Reported measurements

compound & method & unit cell volume [Å³] \\
\hline
CuH8C4S2O12F6 (P-1, Z = 1, 293 K, diffraction) & experiment & 381.2 \\